Simulation summary

1. Ag₂AlGaO₄ in P3̄m1: DFT (PBE) ε(0) 11
2. BaCuS₄V in I4̄: DFT (PBE) volumetric mass density 3.90 g/cm3, energy relative to the most stable decomposition products -37 meV atom⁻¹, cohesive energy per atom 4.44 eV/atom
3. N₂NbSr in R3̄m: r2SCAN, for its lowest face surface energy 0.62 J m-2, work function 1.66 eV
4. GeHfN₂ in P6̄m2: DFT (PBEsol) lowest q = 0 optical phonon frequency ν_opt (minus sign if imaginary) -257.1 cm⁻¹
5. BBa₂O₆Ta in P1̄: DFT (r2SCAN) volumetric mass density 6.10 g/cm3, energy relative to the most stable decomposition products 35 meV atom⁻¹, cohesive energy per atom 6.66 eV/atom
6. Cd knocked out of GaSb at −2% strain: PBEsol with the dimer method recombination barrier 0.191 eV
7. K2Mn(SeO3)2 in R-3m: DFT (PBE) mean atomic volume 16 Å^3/atom; vs experiment: volume 15.45 Å³/atom (diffraction)
8. TiPdSi2 in P21/m, (001) surface, 13.7 Å film: DFT (PBEsol) mean nearest-neighbor separation 2.424 Å, film thickness measured between the outermost atomic centers 12.75 Å, shortest interatomic distance 2.326 Å
9. HfVCrGa4 in P4/nmm, compare: elements: DFT (LDA) DFT-LDA atomic volume 14.10 Å^3/atom, LDA-calculated formation enthalpy ΔHf at 0 K -0.317 eV/atom, highest LDA on-site magnetic moment 0.00 μ_B
10. BiCl₆CsHg₂ in Pc: r2SCAN+rVV10 mean atomic volume 30 Å^3/atom
11. 2H delafossite CuGaO₂: DFT (PBEsol) mean atomic volume 11 Å^3/atom; vs experiment: CuGaO2 (R-3m): volume 11.32 Å³/atom (diffraction)
12. rocksalt LaS in Fm3̄m: r2SCAN+rVV10 volumetric mass density 5.63 g/cm3, energy relative to the most stable decomposition products -146 meV atom⁻¹, cohesive energy per atom 6.12 eV/atom, DOS at the Fermi level 0.57 per eV per atom; vs experiment: density 5.75 g/cm³ (cubic), cohesive energy 281 kcal/mol (298 K)
13. GeSb₂Se₂Te₂ in R3m, nanosheet, 1 monolayer: rev-vdW-DF2 formation energy from the elements -0.1 eV/atom
14. CNV₂ in R3̄m: DFT (r2SCAN) calculated energy band gap 0.0 eV
15. HgO₂Tl₂ in Pbam: rev-vdW-DF2 volumetric mass density 7.85 g/cm3, energy relative to the most stable decomposition products 188 meV atom⁻¹
16. CuPt-ordered Ga₀.₅Al₀.₅As, (112̄0) facet, d_slab = 10.2 Å: DFT (PBEsol) surface ionization potential (IP) 5.2 eV
17. Ba₃Bi₃La in R3c: DFT (r2SCAN) formation energy from the elements -1.2 eV/atom
18. CaGe₃ in I4/mmm: DFT (r2SCAN) mean atomic volume 21 Å^3/atom
19. 1000-nm-thick Cd-containing Ga₁₄In₂₂N₃₆ with a background doping of 1 × 10¹⁷ cm⁻³: VASP (HSE06 on PBE+U geometries) solar-to-electric conversion efficiency 13.8 %
20. AlAsO₆Pb₂ in R3: r2SCAN+rVV10 volumetric mass density 6.88 g/cm3, energy relative to the most stable decomposition products 47 meV atom⁻¹, cohesive energy per atom 4.91 eV/atom
21. CsFeMgTe₃ in Cmcm: hybrid DFT (HSE06) calculated energy band gap 1.5 eV
22. PbFCl-type CaClF, -3% (001) biaxial strain: PET-OMat-S (machine-learned potential) mean atomic volume 18 Å^3/atom; vs experiment: unstrained CaClF (P4/nmm): volume 17.23 Å³/atom (diffraction)
23. BrF₆Na in R3̄: DFT (r2SCAN) volumetric mass density 3.10 g/cm3, cohesive energy per atom 2.46 eV/atom
24. AgBr₃Cs in Pm3̄m: DFT (r2SCAN) volumetric mass density 5.01 g/cm3